Simulation summary

[PET-OMAD-S (machine-learned potential)] B2 AgCd, under an applied pressure of 1.5 GPa (remark: without LO-TO splitting): ω_max(Γ) = 144 cm-1
[PET-OMAD-S (machine-learned potential)] tetragonal Al3 As2 N1 (No. 119) (remark: without LO-TO splitting): ω_max(Γ) = 479 cm-1
[GFN1-xTB (tight binding)] ZrSe2 (P-3m1), +2% uniaxial strain along [1-100] (remark: doubtful: it relaxed to a cell whose proportions differ from the given one's by over 8%; without LO-TO splitting): ω_max(Γ) = 183 cm-1
[PBEsol] rock-salt barium sulfide (remark: without LO-TO splitting): ω_max(Γ) = 145 cm-1 [experimental value: highest zone-centre phonon = 150 cm⁻¹ (infrared reflection TO mode)]
[PBEsol] hexagonal Hf1 N2 Ti1 (No. 187), in the HfZrN₂ lattice (remark: without LO-TO splitting): ω_max(Γ) = 580 cm-1
[PBE] trigonal As2 Ga2 In1 Sb1 (No. 156) (remark: without LO-TO splitting): ω_max(Γ) = 235 cm-1
[PBEsol] trigonal C1 Hf1 N2 Zr2 (No. 164) (remark: without LO-TO splitting): ω_max(Γ) = 596 cm-1
[PBEsol] tetragonal lead (No. 141) (remark: without LO-TO splitting): ω_max(Γ) = 89 cm-1